| crystal | symmetry | theory | remark | result | expt. |
|---|---|---|---|---|---|
| amorphous Si-B-Al-O-N (cation ratio Si:B:Al = 60:32:8, N/(N+O) = 0.5) | - | r2SCAN+rVV10 | a learned potential made the glass | longitudinal speed of sound 8.03 km/s; transverse speed of sound 4.60 km/s | - |
| amorphous Si0.49Y0.3B0.21Ox | - | r2SCAN+rVV10 | a learned potential made the glass | longitudinal speed of sound 5.39 km/s; transverse speed of sound 3.01 km/s | - |
| W | Im-3m | r2SCAN+D4 | - | longitudinal speed of sound 5.32 km/s; transverse speed of sound 2.92 km/s; Debye temperature 386 K | longitudinal speed of sound = 5.22 km/s (298 K, annealed), transverse speed of sound = 2.89 km/s (polycrystal, 295 K), Debye temperature = 315 K (bcc, calorimetric) |